Calculations on RbNa2I3 [Immm] with r2SCAN+rVV10 shifted to the HSE06 gap yield a refractive index at long wavelengths of 1.76, an electronic permittivity of 3.10, a refractive index at 589 nm of 1.80, a birefringence at long wavelengths of 0.023, a birefringence at 589 nm of 0.026 and a Abbe number of 25. Calculations on CoCaC₂ [Cc] with r²SCAN yield a mean Bader charge (Co) of 0.33 e and a mean Bader charge (C) of -0.89 e. Calculations on SnMgKRbTe₄ [P422] with r²SCAN yield a hole mass (harmonic mean over directions) of 0.774 m_e and an energy relative to the I222 order of 10.11 meV/atom. With r²SCAN, we obtain for Rh₂VCa [P4/mmm] a plasma frequency of 3.67 eV, a rms Fermi velocity of 4.65 ×10⁵ m/s, a resistivity times mean free path of 19.2 ×10⁻¹⁶ Ω m², a lowest plasma frequency of 3.49 eV, a highest plasma frequency of 3.75 eV and a resistivity times mean free path along best axis of 18.8 ×10⁻¹⁶ Ω m². Calculations on LaNaP₄O₁₂ [P2₁/c] with r²SCAN yield an energy above hull of 0.0 meV/atom, a cohesive energy of 5.58 eV/atom and a density of 3.28 g/cm³. Calculations on FeTl₅Cl₈ [F4̄3m] with HSE06 yield a sizes of the largest moments within atomic spheres (Fe) of 3.92 μB and a sizes of the largest moments within atomic spheres (Cl) of 0.14 μB. With r²SCAN, we obtain for PbCaLi₂Cl₆ [R3] an energy above hull of 27 meV/atom, a cohesive energy of 3.63 eV/atom, a density of 3.26 g/cm³ and a formation energy with spin-orbit coupling of -2.011 eV/atom. With r2SCAN+SOC, we obtain for hole carriers in Ru₃La₂Ge₅ [Ibam] (remark: The undoped crystal's own electrons and holes change the coefficient by 10 μV/K or more up to 10²¹ per cm³ at 300 K, up to 10²¹ at 600 K and up to 10²¹ at 900 K, and the second set's often at heavier doping and lower temperature too. Those values hang on the overlap, and on giving electrons and holes the same relaxation time. HSE06 gives these bands no gap) a Seebeck coefficient at 900 K (doping 1e+18 per cm³) of 1 μV/K, a Seebeck coefficient at 900 K (doping 1e+19 per cm³) of 1 μV/K, a Seebeck coefficient at 900 K (doping 1e+20 per cm³) of 3 μV/K and a Seebeck coefficient at 900 K (doping 1e+21 per cm³) of 13 μV/K. With r2SCAN+rVV10, we obtain for P6₃/mmc Cr₂AlC(0001)/Fm3̄m Cu(111), fit 2 a work of separation of 4.15 J/m², a shortest distance across of 2.41 Å and a contact potential of -0.294 eV. Calculations on Ga₄Ti₃ [I4/mmm] with r²SCAN yield a volume of 16 Å³/atom. With r2SCAN+rVV10, we obtain for Os₂SrO₈ [C2/m] a states at the Fermi level per eV per atom of its element (Sr 4d) of 0.062, a states at the Fermi level per eV per atom of its element (Os 5d) of 1.06 and a states at the Fermi level per eV per atom of its element (O 2p) of 0.36. Calculations on 6H-MgRbF₃ with r²SCAN yield a mean Bader basin volume (Rb) of 22.1 Å³, a mean Bader basin volume (Mg) of 4.5 Å³ and a mean Bader basin volume (F) of 14.3 Å³. Calculations on an As-for-Te substitution (As_Te) (site 3 of 5) in a sheet of Ga₄In₂Te₅Se (1 in 15) with HSE12 (remark: doubtful) yield an electron affinity of 5.4 eV. With r2SCAN+rVV10, we obtain for HgH₂S [C2/m] a hole density of states mass of 1.7 m_e, an effective density of valence states at 300 K of 5.5e+19 per cm³ and a distance to the next valence band of 1.20 eV. With r²SCAN, we obtain for Cu₄RhNi [P4/mmm] a mean interband ε2 from 800 to 2500 nm of 42. Calculations on Al₂SrP₂ [P6₃/mmc] with PBEsol yield a bulk modulus of 68 GPa. Calculations on PaRb₂F₇ [C2/c] with r²SCAN yield a density of 5.35 g/cm³, an energy above competing phases of -20 meV/atom and a cohesive energy of 5.17 eV/atom. Calculations on Pd₂SeI₂ [P4₁2₁2] with r²SCAN yield a net moment of 0.0 μB/atom. With r²SCAN, we obtain for β-InCl a volume of 29 Å³/atom. As measured, InCl (P213) has a volume of 29.56 Å³/atom (diffraction). Calculations on W₄NbSi₁₀ [I4/mmm] with r²SCAN yield an absorption of a small sphere in water (400 to 700 nm) of 4.4 μm²/μm³ and an absorption of a small sphere in water (700 to 1350 nm) of 2.9 μm²/μm³. With HSE06, we obtain for CdO [I4/m] (+3.6% uniaxial strain along [100]) a lowest optical phonon at the zone centre (negative if imaginary) of 46.44 cm⁻¹. Calculations on PtLaO₃ [Pbcm] with r²SCAN yield a net moment of 0.0 μB/atom. With r2SCAN+rVV10, we obtain for InBiS₂ [P2] a plasma frequency of 3.36 eV, a rms Fermi velocity of 9.16 ×10⁵ m/s, a resistivity times mean free path of 41.3 ×10⁻¹⁶ Ω m², a lowest plasma frequency of 0.67 eV, a highest plasma frequency of 5.28 eV and a resistivity times mean free path along best axis of 17.8 ×10⁻¹⁶ Ω m². With HSE06+D3(BJ), we obtain for Pb2TiS3Se3 [P3m1] (on the lattice of Sn2TiS3Se3) a theoretical band gap of 0.0 eV.